compound	conventional cell volume (measured) [Å³]
Sr10(PO4)6Br2 (apatite, P63/m, 42 atoms per cell)	619.7
K2LiVO4 (C2/m, 32 atoms per cell, diffraction)	487.6
CdS (zincblende, F-43m, 8 atoms per cell, 300 K)	198.2
LuPdBi (half-Heusler (MgAgAs type), F-43m, 12 atoms per cell, powder, X-ray diffraction)	283.1
NdMo16O44 (R-3, hexagonal axes, 183 atoms per cell, 293 K, diffraction)	2764
CuSb (NiAs type, P63/mmc, Z = 2, 298 K)	67.49
RbFe2As2 (tetragonal ThCr2Si2 type, I4/mmm, 10 atoms per cell, 300 K, powder X-ray diffraction)	216.7
Al2Au (fluorite type, Fm-3m, Z = 4)	217.1
C16H23NO8 (P1, 48 atoms per cell, 100 K, diffraction)	432.9
Sm3Fe5O12 (garnet, Ia-3d, 160 atoms per cell, X-ray diffraction)	1972
Li2HfF6 (P-31m, Z = 1, diffraction structure determination)	99.55
FeCr2O4 (chromite, Fd-3m, 56 atoms per cell)	588.7